Formula & Space group & System & Functional & Remark & Result & observed \\
\hline
HfTi$_2$Pd & P4mm & - & r2SCAN & metallic, and in good metals electrons carry most of the heat & B/G ratio 2.34; longitudinal acoustic velocity 4.85 km s⁻¹; transverse sound velocity 2.53 km s⁻¹; average elastic wave velocity v$_m$ 2.83 km s⁻¹; θ$_{Debye}$ 325 K; κ$_{min}$ 0.82 W m-1 K-1 & - \\
CeRh$_2$B$_2$C & I4/mmm & - & r2SCAN & - & real part of the dielectric function at 633 nm -0.09; imaginary part of the relative permittivity at 633 nm 24 & - \\
Ti$_3$AlO & Pm$\bar{3}$m & - & r2SCAN & - & V/N 13.8 Å^3/atom & - \\
Mg$_2$Si (dimagnesium silicide) & P4/nmm & - & r2SCAN & - & R at λ = 450 nm 59 %; R at λ = 550 nm 58 %; R at λ = 633 nm 52 %; R at λ = 650 nm 51 % & - \\
B1 magnesium selenide & - & - & r2SCAN & - & α$_V$/3 at 1000 K 18.4 ppm/K & - \\
SrGeO$_3$ (strontium metagermanate) & P2$_1$/c & - & r2SCAN & - & energy above hull (E$_{hull}$) 91 meV/atom; atomization energy per atom 5.27 eV/atom; crystal density 4.67 g/cm3 & SrGeO3 (triclinic, P-1): density = 4.47 g/cm³ (direct density measurement) \\
In$_4$Ti$_3$Br$_{12}$ & Cm & - & r2SCAN+U+rVV10 & - & largest spin magnetic moment in an atom-centered sphere 1.36 Bohr magnetons & - \\
K3MoO3(PO4) & C2/m & electrons & HSE06 + SOC & The electrons are so heavy that they may hop rather than move in bands, which the calculation assumes & S (600 K, doping 1e+18 cm⁻³) -750 μV K⁻¹; S (600 K, doping 1e+19 cm⁻³) -552 μV K⁻¹; S (600 K, doping 1e+20 cm⁻³) -353 μV K⁻¹; S (600 K, doping 1e+21 cm⁻³) -152 μV K⁻¹ & - \\
ordered Zr$_{0.5}$Ti$_{0.5}$GeO$_4$ & P2 & Al-for-Ge substitution (site 1 of 2), sublattice concentration 1/4 & HSE06 & doubtful: it includes the strain energy of another functional's geometry & substitutional energy -0.88 eV & - \\
AgVS$_2$ & P6$_3$/mmc & - & r2SCAN & - & elastic shear modulus 35.3 GPa; Young's modulus (Y) 91.3 GPa; ν 0.29; crystal density 5.30 g/cm3; incompressibility K 65.0 GPa; universal elastic anisotropy index 4.8 & - \\
Sr6Bi2Te3 & C2/m & - & HSE06 & - & calculated E$_{gap}$ 0.74 eV & - \\
FrMn(HSO$_4$)(SO$_4$)·2H$_2$O & P1 & - & r2SCAN+U & - & magnetic moment per atom 0.26 Bohr magnetons per atom & - \\
Ca$_2$Ni$_6$Cu$_3$Ag & Imm2 & [001] axis strained uniaxially by -0.75% & SOGGA & - & V/N 13.9 Å^3/atom & - \\
ordered Sn$_{0.5}$Ge$_{0.5}$O$_2$ & I4$_1$md & - & PBEsol & - & lowest ω$_{opt}$(Γ) (< 0 if imaginary) 119.2 cm⁻¹; lattice thermal conductivity at 300 K, averaged over x, y and z 15.76 W m-1 K-1; κ$_{lat}$ ⊥ c at 300 K 12.65 W m-1 K-1; lattice thermal conductivity in the c direction at 300 K 21.99 W m-1 K-1; average κ$_L$ at 300 K (isotopically pure) 16.19 W m-1 K-1 & - \\
Pt$_2$PdIn & I$\bar{4}$m2 & - & r2SCAN & - & real part of the dielectric function at 633 nm -4.2; imaginary part of the relative permittivity at 633 nm 23 & - \\
FeF$_2$ (iron difluoride) & C2/m & - & r2SCAN & not the ground state & mean density of states in a window of roughly ±0.2 eV centred on E$_F$ 0.450 states/eV per atom; spin polarization P close to the Fermi level -100 %; maximum local spin moment 3.728 Bohr magnetons & FeF2 (rutile, P42/mnm): ordered moment = 4.05 μB (powder, for Fe, neutron diffraction) \\
SnSb3S3Br5 & P1 & - & r2SCAN+rVV10 & - & ΔE$_f$ -0.56 eV/atom & - \\
Cs3CdH5 & I4/mcm & - & r2SCAN & - & elastic shear modulus 8.7 GPa; Young's modulus (Y) 21.4 GPa; ν 0.23; crystal density 3.85 g/cm3; incompressibility K 12.8 GPa; universal elastic anisotropy index 0.24 & - \\
C$_{18}$H$_{18}$N$_2$O$_8$ & P$\bar{1}$ & - & r2SCAN+rVV10 shifted to the HSE06 gap & - & refractive index at 589 nm for light polarized at 24° to b 1.54; refractive index at 589 nm nearly normal to the ab plane 1.83; refractive index for 589 nm light polarised at an angle of 37° to the a-axis 1.88 & - \\
Na$_3$Ca$_3$GaP$_4$ & P6$_3$mc & at T = 600 K & r2SCAN & - & phonon thermal conductivity in the a direction inside one 100 nm grain 0.97 W m-1 K-1; intragrain lattice thermal conductivity along b for a grain size of 100 nm 0.97 W m-1 K-1; intragrain lattice thermal conductivity along c for a grain size of 100 nm 0.99 W m-1 K-1 & - \\
ordered Cd$_{0.25}$Zn$_{0.75}$Se & P$\bar{4}$3m & Cr-for-Zn substitution, under the most favorable growth conditions for the defect & r2SCAN with HSE06 band edges & - & E$_{form}$ at the VBM (q = +2) 0.10 eV; E$_{form}$ at the VBM (q = +1) 0.02 eV; E$_{form}$ at the VBM (q = 0) 0.74 eV; E$_{form}$ at the VBM (q = -1) 2.78 eV & - \\
HoTaO$_4$ (holmium orthotantalate) & C2/c & native O interstitial & r2SCAN with HSE06 band edges & 4f levels left out & trap level E$_t$ − E$_v$ (2+/+) 0.54 eV; trap depth E$_c$ − E$_t$ (2+/+) 5.18 eV; trap level E$_t$ − E$_v$ (+/0) 0.87 eV; trap depth E$_c$ − E$_t$ (+/0) 4.85 eV; trap level E$_t$ − E$_v$ (0/2-) 2.77 eV; trap depth E$_c$ − E$_t$ (0/2-) 2.94 eV & - \\
WRuP & Pnma & - & r2SCAN & - & imaginary part of the dielectric constant due to interband transitions at 3 eV 21; imaginary part of the dielectric constant due to interband transitions at 5 eV 13 & - \\
Cs$_2$KU$_2$Si$_4$O$_{14}$ & P2/m & - & r2SCAN+U & - & total spin mag. moment incl. SO coupling 0.96 μB per formula unit & - \\
Y$_6$Co$_{13}$Cu$_5$ & R$\bar{3}$m & double counting: fixed, bands: r2scan, kelvin: 600 & r2SCAN+DMFT at 600 K with a fixed double counting & - & magnetic-ion share of the DMFT DOS at the gap edge where that share is smaller (0 if gapless or if a wide band sets the gap) 0.00 % & - \\
Tl$_2$BaCr$_2$O$_8$ & R$\bar{3}$m & - & r2SCAN & - & elastic stiffness C11 54.8 GPa; elastic stiffness C12 42.5 GPa; elastic stiffness C13 31.5 GPa; elastic stiffness C33 66.8 GPa; elastic stiffness C44 16.4 GPa; elastic stiffness C14 0.7 GPa & - \\
Zr$_2$MoS$_6$ & C2/m & - & r2SCAN & - & magnetic moment per atom 0.22 Bohr magnetons per atom & - \\
1L-arsenene on an Al(110) electrode & - & - & r2SCAN+rVV10 & - & energy per unit area to separate the interface into unrelaxed slabs 0.722 J m-2; interface distance d 2.45 Å; WF of the contact 4.117 eV & - \\
Ba2MgIn3 & Cm & +0.75% biaxial strain in the (001) plane & r2SCAN & - & lowest ω$_{opt}$(Γ) (< 0 if imaginary) 56.20 cm⁻¹ & - \\
Na$_3$Np$_2$TcN$_6$ & C2/m & - & r2SCAN & - & V/N 13.3 Å^3/atom & - \\
ordered La$_2$BiSb$_{0.5}$As$_{0.5}$ & P2/m & - & r2SCAN+rVV10 & - & average Bader volume of La 24.5 Å3; average Bader volume of Bi 46.2 Å3; average Bader volume of Sb 44.1 Å3; average Bader volume of As 38.9 Å3 & - \\
NaCu$_3$F$_7$ & C2/c & - & HSE06 & - & calculated E$_{gap}$ 4.81 eV & - \\